C2H6N4O4PRb in Fdd2 by r2SCAN and r2SCAN+rVV10 -> refractive index for light polarized along the a axis 1.591, n (E ∥ b) 1.657, nc 1.537
In₂SnTe₄ in I4̄ by r2SCAN and r2SCAN+rVV10 -> maximum Pockels coefficient r_max 18.9 pm/V, largest EO figure of merit n³r 889 pm/V, highest n³r normalized by the relative permittivity in the field direction 27.9 pm/V
LaHfTa₃O₁₁ in C2 by r2SCAN meta-GGA -> calculated Eg^dir (with SOC) 3.94 eV
hexagonal barium aluminate in P6₃ by HSE06 hybrid DFT -> ion-clamped dielectric constant 2.78, index of refraction (n) 1.67, optical birefringence 0.001, normal-incidence reflectivity from ε∞ 0.062, optical polarizability 9.24 Å³ per formula unit
Tl₃Pb₂SbS₆ in C2/m by r2SCAN+rVV10 -> number of electrons in occupied 5s states per Sb atom 1.4, centre of gravity of the occupied Sb 5s states with respect to the top of the valence band -10.45 eV, number of electrons in occupied 5p states per Sb atom 2.4, number of electrons in occupied 3p states per S atom 4.6, centre of gravity of the occupied S 3p states with respect to the top of the valence band -2.49 eV
Cs₂TeOF₄ in Cmcm by r2SCAN meta-GGA -> mh* along a 7.3 m_e, hole effective mass along the c axis 23 m_e
NbSbO₄ in Pna2₁, Nb antisite on the Sb site (Nb_Sb) by r2SCAN with HSE06 band edges (remark: further charges may be stable) -> luminescence band width at room temperature for capture of a hole by the defect with charge +1 0.56 eV
SiC(110) (F4̄3m) covered by hexagonal Zr(101̄1) by r2SCAN+rVV10 (remark: this method failed a lab check: work of separation) -> work of separation 4.28 J/m²
Y₅Ge₄ in Cmce, Y 3d core level, reference: yttrium, in space group 194 by r2SCAN meta-GGA -> binding energy EB (EF = 0) 155.95 eV, ΔBE 0.15 eV, initial-state core-level shift -0.10 eV, final-state contribution to the CLS 0.24 eV
Na₅UTe₅ in C2/m by r2SCAN+rVV10 -> largest on-site spin moment (sphere-integrated) 1.72 μ_B
Li2ZnSnSe4 in I-4 by HSE06 hybrid DFT -> calculated band gap 2.56 eV; vs measured: Li2ZnSnSe4 (Pc): band gap 2.0 eV (powder, diffuse reflectance)
CuAl2-type iron digermanide, -1.5% uniaxial deformation along [001] by DFT (PBEsol) -> reflectivity R(λ = 589 nm) 50.45 %, refractive index at a wavelength of 589 nm 3.798, k at 589 nm 2.764, refractive index at a wavelength of 193 nm 1.216, k at 193 nm 3.103
C₂₆H₁₆O₂ in P2₁/c by r2SCAN+D3(BJ)-ATM -> hole conductivity effective mass (directional harmonic mean) 1.988 m_e
La₄YP₅ in I4/m by r2SCAN+rVV10 -> optical absorption per unit volume of a small spherical particle in water between 400 and 700 nm 10 μm²/μm³, optical absorption per unit volume of a small spherical particle in water between 700 and 1350 nm 4.7 μm²/μm³
PdAuCuZn in Pmmm by DFT (PBEsol) -> Hill-averaged Poisson ratio 0.340, vL (polycrystal) 4.426 km/s, transverse sound velocity vt of the polycrystalline aggregate 2.178 km/s, ΘD (elastic) 302.2 K
amorphous tellurium-oxygen (33.3 at.% Te and 66.7 at.% O), Ag in an interstitial position (Agᵢ), site average by HSE06 hybrid DFT (remark: this method failed its lab check; a learned potential made the glass) -> (+1/-1) level relative to the valence band maximum 2.40 eV, (+1/-1) level's depth below the conduction band minimum 1.52 eV